Computed values

Experiment gives ZnSiAs2 (I-42d) a band gap of 1.7 eV. When chalcopyrite zinc silicon arsenide is calculated with DD-RSH-CAM with spin-orbit coupling, the calculated E_gap is 1.68 eV.

We ran r2SCAN meta-GGA on Na1 O6 Sb1 Sr3 (No. 167) and found that its E_form is -2.59 eV/atom.

Experiment gives CoI2 (P-3m1) a cohesive energy of 2.52 eV per atom (heats of formation). Experiment gives CoI2 (α, P-3m1) a density of 5.68 g/cm³. We ran r2SCAN+rVV10 on CoI2 (cobalt(II) iodide) (No. 122) and found that its ρ_calc is 4.94 g/cc, its energy above the convex hull of competing phases is -99 meV/atom and its cohesive energy of the solid is 2.89 eV/atom.

We ran r2SCAN meta-GGA on Be1 Cu1 Li4 Si2 (No. 187) and found that its magnetic moment per atom is 0.00 μ_B/atom.

We ran DFT (PBEsol) on rock-salt indium arsenide and found that its density of states within about 0.2 eV of the Fermi energy is 0.556 states/eV per atom and its average electron speed at the Fermi level is 8.607 10⁵ m/s.

When PbSe (Fm-3m) is measured, the volume is 28.45 Å³/atom (120 K, diffraction). We ran DFT (PBEsol) on rock-salt lead selenide and found that its atomic volume is 28.5 A^3/atom.

We ran r2SCAN+U on C2 Cr1 O7 Rb3 (No. 10) and found that its maximum on-site magnetic moment is 2.28 μ_B, its magnetic polarization J is 0.00 T and its energy change from FM to the most stable non-FM ordering is -109 meV per magnetic atom.

We ran DFT-LDA on C1 N1 Nb1 V1 (No. 160) and found that its atomic volume is 9.6 A^3/atom.

When F20 Ga1 Lu3 Zr2 (No. 1) is calculated with r2SCAN meta-GGA, the ρ_calc is 4.99 g/cc, the energy above the convex hull of competing phases is 39 meV/atom and the cohesive energy of the solid is 5.71 eV/atom.

We ran r2SCAN meta-GGA on Mg2Zr2Se2S3 (P-3m1) and found that its ρ_calc is 4.37 g/cc, its energy above the convex hull of competing phases is 113 meV/atom, its cohesive energy of the solid is 4.77 eV/atom and its DOS at E_F is 0.37 per eV per atom.

We ran HSE06 hybrid DFT on 2H-CuInO2 (P63/mmc) and found that its calculated smallest direct gap is 2.63 eV.

When Bi3 K1 Na2 (No. 47) is calculated with r2SCAN+rVV10, the smallest principal plasma frequency ħω_p is 2.92 eV, the solar absorptance of a flat surface is 36 %, the localized surface plasmon resonance quality factor −ε_1/ε_2 at 555 nm is 1.73, the optical reflectance for 555 nm light is 64 % and the reflectance contrast between polarisations at 555 nm is 76 points.

When CsCl (Pm-3m) is measured, the highest zone-centre phonon is 101 cm⁻¹ (film, far-infrared transmission). When α-cesium chloride (No. 221) is calculated with PET-OMAD-S (machine-learned potential) (remark: without LO-TO splitting), the highest Γ-point phonon frequency is 91 1/cm.

Experiment gives PbF2 (Fm-3m) a volume of 18.02 Å³/atom (diffraction). When PbF2 (P-62c) is calculated with r2SCAN meta-GGA, the atomic volume is 16.0 A^3/atom.

We ran PET-OMAD-S (machine-learned potential) on β-cristobalite silica (No. 122) (ε_biax = -4.5% in the (110) plane, all other strains zero) and found that its E_strain is 15.51 meV/atom and its average in-plane normal stress (+ tensile, − compressive) is -3.830 GPa.

We ran PBEsol with the coupling to phonons on NdMg (Pm-3m) and found that its Sommerfeld constant γ is 7.42 mJ/(mol K²).

We ran DFT (PBE) on BAl2As3 (P3m1) and found that its atomic volume is 20.4 A^3/atom.

When Au1 Br1 I3 Li1 (No. 7) is calculated with r2SCAN+rVV10, the ρ_calc is 5.83 g/cc, the energy above the convex hull of competing phases is 48 meV/atom and the cohesive energy of the solid is 2.44 eV/atom.

When Au2 Mg1 Zr1 (No. 225) is calculated with r2SCAN meta-GGA, the ρ_calc is 11.30 g/cc, the energy above the convex hull of competing phases is -41 meV/atom, the cohesive energy of the solid is 4.21 eV/atom and the DOS at E_F is 0.46 per eV per atom.

When Ba3P2S8 (barium orthothiophosphate) (No. 15) is calculated with r2SCAN+rVV10, the E_form is -1.51 eV/atom.

When matlockite-type SrFCl (P4/nmm) is calculated with DFT (PBEsol), the lowest zone-center optical phonon frequency (negative if imaginary) is 104.6 1/cm, the mean κ_lat (T = 300 K) is 2.983 W m-1 K-1, the basal-plane (⊥ c) lattice thermal conductivity at T = 300 K is 3.485 W m-1 K-1, the κ_L,c(300 K) is 1.977 W m-1 K-1 and the direction-averaged lattice contribution to the thermal conductivity at 300 K with every element isotopically pure is 3.002 W m-1 K-1.

When Ag3 Mg1 (No. 194) is calculated with r2SCAN meta-GGA, the r2SCAN resistivity of a square wire of width 8 nm at 300 K is 14.0 uOhm cm.

In the lab, Li (Im-3m) shows a plasma energy of 6.4 eV (Drude fit to optical data) and a Poisson's ratio of 0.362. We ran rVV10 on Li (Fm-3m) and found that its c44 is 12.00 GPa, its polarization-averaged intraband plasma energy is 6.693 eV, its ⟨ρλ⟩ (orientational average) is 9.212 10⁻¹⁶ Ω m² and its ν_H is 0.322.

We ran r2SCAN+rVV10 on Be3 Mo4 S11 (No. 174) and found that its atomic volume is 18.9 A^3/atom.

We ran DFT (PBE) on chalcostibite copper antimony disulfide and found that its magnetic moment per atom is 0.00 μ_B/atom.

Experiment gives LaOF (CaF2 type, Fm-3m) a density of 6 g/cm³ (X-ray density from lattice constants, X-ray diffraction). When rhombohedral lanthanum oxyfluoride (No. 166) is calculated with optB86b-vdW, the ρ_calc is 5.77 g/cc and the energy above the convex hull of competing phases is 105 meV/atom.

We ran DFT (PBE) on Cr1 O4 Ti1 (No. 109) and found that its ρ_calc is 4.48 g/cc, its energy above the convex hull of competing phases is 64 meV/atom, its cohesive energy of the solid is 6.06 eV/atom and its DOS at E_F is 0.25 per eV per atom.

When In2SiF6 (Fm-3m) is calculated with HSE06 hybrid DFT, the electronic part of the relative permittivity (ε_el) is 2.59, the lowest optical phonon frequency at Γ is 23 1/cm and the highest zone-centre phonon wavenumber with the longitudinal-optical (LO) correction is 766 1/cm.

When a nanosheet of ordered W0.5Mo0.5S0.5Se1.5 (No. 31) (3-layer stack) is calculated with PET-OMat-S+D3(BJ) (machine-learned potential), the cleaving energy is 0.56 J/m².

When Cd2 Mg3 Ni2 Sc5 (No. 216) is calculated with r2SCAN meta-GGA, the magnetic moment per atom is 0.00 μ_B/atom.

When ZnS (F-43m) is measured, the band gap is 3.6 eV (sphalerite). When zinc-blende ZnS (F-43m) is calculated with GW (G0W0 from LDA), the calculated E_gap is 3.35 eV.

When F12 Li2 Ni3 (No. 3) is calculated with r2SCAN meta-GGA, the ρ_calc is 3.88 g/cc, the energy above the convex hull of competing phases is 39 meV/atom and the cohesive energy of the solid is 3.80 eV/atom.